We ran r2SCAN on FeCo3Zn2 (Cmmm) and found that its energy above the hull (EAH) is 111 meV per atom, its E_coh is 3.63 eV atom⁻¹, its electronic density of states at the Fermi level N(E_F) is 0.63 per eV per atom, its band value of the electronic specific heat coefficient is 8.94 mJ/(mol K²) and its crystallographic density D_x is 8.64 g/cm3.
We ran r2SCAN on Ba4Si23 (Pm-3n) and found that its energy above the hull (EAH) is 71 meV per atom, its E_coh is 4.41 eV atom⁻¹, its electronic density of states at the Fermi level N(E_F) is 0.58 per eV per atom, its band value of the electronic specific heat coefficient is 37.0 mJ/(mol K²) and its crystallographic density D_x is 3.58 g/cm3. In experiments on it, the Sommerfeld coefficient is 61.8 mJ/(mol K²) (from 1.5 to 5 K, from the normal-state specific heat, on a polycrystal).